Calculated properties

- rhombohedral MgIn2SnO6 (R3), 300 K: r2SCAN median free path (heat carriers) 120 nm, median speed (heat carriers) 3.3 km/s, median lifetime (heat carriers) 28 ps
- trigonal Cs3Bi2Cl9 (P321): HSE06 calculated smallest direct gap 3.896 eV [observed: Cs3Bi2Cl9 (Pnma): smallest direct gap = 4.42 eV (295 K, continuum onset)]
- cubic Y4MgAu (F-43m): r2SCAN magnetisation 0.025 T, spin polarisation at Fermi level 1 %
- monoclinic CsTeSe3 (P21/c): r2SCAN+rVV10 bulk modulus 19 GPa